CsKPdSi2 (P-6m2, #187) / MACE-MPA-0 (machine-learned potential) / lowest optical phonon at the zone centre (negative if imaginary) -26.79 cm⁻¹
Ta4MnFe3 (P4/mmm, #123) / r2SCAN / calculated band gap with spin-orbit coupling 0.00 eV
Fe17InO24 (Imm2, #44) / r2SCAN+U / other spins edge below the valence band top 0.91 eV / other spins edge above the conduction band bottom 0.71 eV
La4Ga2N (C2/m, #12) / r2SCAN / elastic constant (C46) 2.2 GPa
Sn2P2Se6 (Pc, #7), Sn-119 Mossbauer data / r2SCAN+rVV10 / mean isomer shift against CaSnO3 or SnO2 3.76 mm/s
GeSi3 (P2/m, #10), biaxially strained by -1.5% in the (010) plane / PET-OMat-S (machine-learned potential) (remark: without LO-TO splitting) / top optical phonon 501 cm-1; vs experiment: Si0.75Ge0.25 (diamond-type random alloy, Fd-3m): highest zone-centre phonon 502 cm⁻¹ (film, 300 K, Raman scattering)
ScAlN2 (Pmc21) / r2SCAN / static permittivity 11.9
CuSn (Pnma, #62) / r2SCAN / nearest neighbours (Cu–Cu) 2.49 Å / nearest neighbours (Cu–Sn) 2.69 Å
V3Si (Pm-3m) / LDA / energy of formation -0.34 eV/atom; vs experiment: V3Si (cubic, Pm-3n): formation enthalpy -154.9 kJ/mol
Ga6As5Sb (P-4m2, #115) / HSE06 / calculated band gap 1.02 eV
Au2MnIn (Fm-3m, #225) / r2SCAN / bulk modulus 113 GPa
PtHg2 (P4/mmm, #123) / revPBE+D3 / energy of formation 0.03 eV/atom; vs experiment: formation enthalpy -5.5 kcal/mol